Calculated properties

r2SCAN+rVV10 with HSE06 band edges predicts that I-42d AgGaTe$_2$(101) deposited on Fm-3m KBr(100) has a ΔE$_v$ (AgGaTe$_2$ relative to KBr) of 2.00 eV and a ΔE$_c$ (AgGaTe$_2$ relative to KBr) of -2.46 eV.
r2SCAN predicts that In2TaNbO8 [P2] has an E$_{form}$ of -2.57 eV per atom.
r2SCAN+rVV10 predicts that C$_{14}$H$_{20}$O$_4$ [P-1] has an average QTAIM charge of C of 0.24 e, an average QTAIM charge of H of 0.07 e and an average QTAIM charge of O of -1.18 e.
HSE06 gives Ba2PtO4 [Pbam] a frequency of the lowest Γ-point optical mode (negative values denote imaginary frequencies) of 54.56 1/cm.
MS0 predicts that InSc$_2$YN$_4$ [P4mm] has a cell volume per atom of 12.7 Å³ per atom.
r2SCAN+rVV10 predicts that the (001) surface of AlI3Cl4 [Pmn21] has a surface energy of 0.08 J m⁻².
r2SCAN gives PrCoH [I41/amd] (no spin) a cell volume per atom of 16.8 Å³ per atom.
r2SCAN predicts that Sn$_2$In$_6$Ca [P-3m1] has a width of the energy range where the principal components of Re ε differ in sign of 0.00 eV and a mean imaginary part of the interband dielectric function from 800 to 2500 nm of 91.
r2SCAN gives IrTl$_2$LiO$_6$ [C2/m] a modulus of the Ir atomic spin moment with SO coupling of 0.68 Bohr magnetons and a net spin moment μ$_S$ from a spin-orbit calculation of 1.62 μB per formula unit.
HSE06 predicts that indium at the cadmium position (InCd) in stannite-type SnCdCu$_2$S$_4$ has an ε(1+/0) − E$_v$ of 1.17 eV and an E$_c$ − ε(1+/0) of 0.01 eV.
r2SCAN+D3(BJ) predicts that NbScMg$_2$O$_6$ [R3] (remark: doubtful: it includes the strain energy of another functional's geometry) has an E$_{form}$ of -3.23 eV per atom.
GFN1-xTB (tight binding) gives Si [C2/m] (+2.4% biaxial strain in the (010) plane) (remark: doubtful) an electron band mass of 0.48 m₀. Experimentally, unstrained Si (phase not stated) has an electron mass of 0.19 m_e (smallest effective mass).
r2SCAN with HSE06 band edges gives Be on B's site in Al3BC3 [P63cm] (site 4b at 1/3 2/3 0.26, in the growth that favours it most) a charge-state 0 formation energy (E$_F$ at the VB maximum) of 1.85 eV and a charge-state -1 formation energy (E$_F$ at the VB maximum) of 2.01 eV.
r2SCAN+rVV10 with HSE06 band edges gives the interface between Rh(111) and fluorite-type CaF$_2$(110) a Schottky barrier Φ$_n$ of 4.65 eV.
r2SCAN+D3(BJ) gives SnZrHfS$_6$ [R3] a frequency of the lowest Γ-point optical mode (negative values denote imaginary frequencies) of 47.62 1/cm.
r2SCAN predicts that β-TiAl$_2$O$_5$ [Cmcm] (+1.2% uniaxial strain along [010]) has a lattice parameter a of 3.577 angstrom, a b of 9.459 angstrom, a cell parameter along the c axis of 9.660 angstrom, a ρ$_{calc}$ of 3.695 g cm⁻³, an average nearest-neighbor distance ⟨d$_{NN}$⟩ of 1.854 angstrom and a min. O–1NN distance of 1.837 angstrom. In experiments on TiAl2O5 (orthorhombic pseudobrookite type, Cmcm), a = 3.593, b = 9.431, c = 9.637 Å (powder, 300 K, Cmcm setting, time-of-flight neutron diffraction, on the paper's own axes). In experiments on unstrained TiAl2O5 (Cmcm), the density is 3.702 g/cm³.
SG4 gives Sr$_2$SH$_2$ [P-3m1] (+6.75% shear strain between [1-100] and [0001]) a strong-absorption edge at α = 10 × 10⁴ cm⁻¹ of 3.083 eV, a reflectance at 589 nm of 15.84 %, a refractive index at a wavelength of 589 nm of 2.322, an Im(ñ) at 589 nm of 0.000, a refractive index at a wavelength of 193 nm of 2.057 and an Im(ñ) at 193 nm of 1.433.
r2SCAN + spin-orbit coupling gives electron transport in nevskite (BiSe) [P-3m1] (remark: The undoped crystal's own electrons and holes change the coefficient by 10 μV/K or more up to 10²⁰ per cm³ at 300 K, up to 10²⁰ at 600 K and up to 10²⁰ at 900 K, and the second set's often at heavier doping and lower temperature too. Those values hang on the overlap, and on giving electrons and holes the same relaxation time. r2SCAN can close a real gap. HSE06 gives these bands no gap) a largest ratio of power factor to scattering time at 300 K of 5.9 ×10¹⁰ W/(m K² s).
r2SCAN predicts that the (0001) surface of Ta2V3Si [P63/mmc] (ending in 3 V over Ta) has an electron work function of 5.00 eV.
r2SCAN+rVV10 with HSE06 band edges predicts that nitrogen at the selenium position (NSe) in β-InSe [P6$_3$/mmc] has a FWHM at 300 K of the luminescence from electron capture by a centre of charge 0 of 0.26 eV.
BEEF-vdW gives CrNi4 [I4/m] an incompressibility of 208 GPa.
r2SCAN gives MgTa4Ir5 [P4/mmm] (remark: metallic, and in good metals electrons carry most of the heat) a B/G of 2.50, a longitudinal wave speed c$_L$ of 4.51 km/s, a S-wave velocity V$_S$ of 2.30 km/s, a mean acoustic wave velocity of 2.58 km/s, a θ$_{Debye}$ of 307 K and a minimum lattice thermal conductivity of 0.81 W m-1 K-1.
r2SCAN gives Sr2DyCu2GaO7 [Ima2] a Ga–O nearest-neighbor distance of 1.83 angstrom, a Cu–O nearest-neighbor distance of 1.92 angstrom, a Dy–O nearest-neighbor distance of 2.36 angstrom and a Sr–O nearest-neighbor distance of 2.45 angstrom.
r2SCAN gives argyrodite Li$_6$O$_5$PBr a G of 37.1 GPa, an elastic modulus (E) of 93.3 GPa, a Poisson's ratio (μ) of 0.26, a ρ$_{calc}$ of 2.73 g cm⁻³, a bulk modulus (K) of 64.5 GPa and an elastic anisotropy index Aᵁ of 0.02.
PET-OMat, Reuss's bound at 300 K, on a structure that the potential relaxed and DFT didn't predicts that Mg2Pb [Fm-3m] has an incompressibility of 35 GPa. When it is measured, the bulk modulus is 38.6 GPa (Voigt average from measured stiffnesses).
PBEsol gives Sc$_2$SbS [R-3m] an incompressibility of 88 GPa.
HSE06 predicts that a (001) slab of Sr$_5$As$_2$OS [P4/mmm] (SrS termination above Sr, from the bulk band edges) has an E$_{vac}$ − E$_{CBM}$ of 2.16 eV.
r2SCAN gives a (010) slab of Si$_2$CGe [C2/m] (5.3 Å film) a theoretical energy band gap of 0.00 eV.
HSE06 gives phosphorus at the sulfur position (PS) in chalcopyrite AlAgS$_2$ [I-42d] an E$_c$ − ε(1+/0) of 3.04 eV, an ε(0/1-) − E$_v$ of 1.42 eV and an E$_c$ − ε(0/1-) of 1.73 eV.
r2SCAN gives Y2CoRh [P4/mmm] a density of states at the Fermi level of 0.17 per eV per atom.
r2SCAN predicts that Sc12Co2IrSnSi2 [Immm] has a G of 60 GPa and an elastic modulus (E) of 147 GPa.
strained cells' stresses (r2SCAN+rVV10) predicts that RbBiTe2 [R-3m] has a longitudinal elastic stiffness given to AMSET of 52 GPa.